Computed values

## YZnPb (space group F-43m)
DFT-PBEsol results
lowest optical phonon at the zone centre (negative if imaginary): 118.9 cm⁻¹
mean linear thermal expansion coefficient at 300 K: 19.70 10⁻⁶/K
mean Grüneisen parameter at 300 K: 2.031
heat capacity at constant pressure at 300 K: 76.77 J/(mol K)
entropy at 298.15 K: 137.88 J/(mol K)

## scheelite-type NaO4I
DFT-PBEsol results
lowest optical phonon at the zone centre (negative if imaginary): 86.46 cm⁻¹
mean linear thermal expansion coefficient at 300 K: 37.62 10⁻⁶/K
mean Grüneisen parameter at 300 K: 1.488
heat capacity at constant pressure at 300 K: 123.84 J/(mol K)
entropy at 298.15 K: 149.58 J/(mol K)
experiment: linear thermal expansion coefficient 49.43 10⁻⁶/K (powder, along c, 273 K, lattice parameters against temperature), standard entropy 163 J/(mol K) (298 K)

## CdMgSSe (space group P3m1)
PET-OMAD-S (machine-learned potential) results
lowest optical phonon at the zone centre (negative if imaginary): 42.49 cm⁻¹
mean linear thermal expansion coefficient at 300 K: 3.898 10⁻⁶/K
thermal expansion coefficient across the c axis at 300 K: 0.691 10⁻⁶/K
thermal expansion coefficient along the c axis at 300 K: 10.31 10⁻⁶/K
mean Grüneisen parameter at 300 K: 0.410
heat capacity at constant pressure at 300 K: 92.56 J/(mol K)

## α-CaF2, pressure: 16 GPa
DFT-PBE results
lowest optical phonon at the zone centre (negative if imaginary): 333.2 cm⁻¹
mean linear thermal expansion coefficient at 300 K: 9.218 10⁻⁶/K
mean Grüneisen parameter at 300 K: 1.416
heat capacity at constant pressure at 300 K: 62.73 J/(mol K)
entropy at 298.15 K: 57.69 J/(mol K)
experiment: CaF2 (Fm-3m) at ambient pressure: linear thermal expansion coefficient 19 10⁻⁶/K (293 K), heat capacity 67.03 J/(mol K), standard entropy 68.5 J/(mol K) (298 K); CaF2 (fluorite, Fm-3m) at ambient pressure: Grüneisen parameter 1.833 (298 K, pulse ultrasonic)

## TaHfC2 (space group P-3m1)
DFT-PBEsol results
lowest optical phonon at the zone centre (negative if imaginary): 47.62 cm⁻¹
mean linear thermal expansion coefficient at 300 K: 5.779 10⁻⁶/K
thermal expansion coefficient across the c axis at 300 K: 4.978 10⁻⁶/K
thermal expansion coefficient along the c axis at 300 K: 7.382 10⁻⁶/K
mean Grüneisen parameter at 300 K: 1.717
heat capacity at constant pressure at 300 K: 79.76 J/(mol K)
experiment: TaHfC2 (alloy, Fm-3m): linear thermal expansion coefficient 7.41 10⁻⁶/K (95.7% dense, 298 to 2273 K)

## hcp Y (space group P63/mmc)
DFT-PBEsol results
lowest optical phonon at the zone centre (negative if imaginary): 89.50 cm⁻¹
mean linear thermal expansion coefficient at 300 K: 7.146 10⁻⁶/K
mean Grüneisen parameter at 300 K: 0.665
heat capacity at constant pressure at 300 K: 25.75 J/(mol K)
entropy at 298.15 K: 44.48 J/(mol K)
experiment: linear thermal expansion coefficient 10.1 10⁻⁶/K (polycrystal, 298 to 1273 K, dilatometry), Grüneisen parameter 1, heat capacity 26.5 J/(mol K) (298.15 K, evaluated compilation), standard entropy 44.4 J/(mol K) (α, 298 K)

## RbScS2 (space group R-3m)
DFT-PBEsol results
lowest optical phonon at the zone centre (negative if imaginary): 87.86 cm⁻¹
mean linear thermal expansion coefficient at 300 K: 14.80 10⁻⁶/K
thermal expansion coefficient across the c axis at 300 K: 13.53 10⁻⁶/K
thermal expansion coefficient along the c axis at 300 K: 17.35 10⁻⁶/K
mean Grüneisen parameter at 300 K: 1.413
heat capacity at constant pressure at 300 K: 94.40 J/(mol K)

## GaAlP2 (space group P-4m2)
PET-OMAD-S (machine-learned potential) results
lowest optical phonon at the zone centre (negative if imaginary): 87.73 cm⁻¹
mean linear thermal expansion coefficient at 300 K: 3.848 10⁻⁶/K
mean Grüneisen parameter at 300 K: 0.532
heat capacity at constant pressure at 300 K: 85.52 J/(mol K)
entropy at 298.15 K: 97.28 J/(mol K)